compound	cell volume (measured)
As2S3O12 (P21/c, 68 atoms per cell, diffraction)	954.4 Å³, or 14.04 Å³ per atom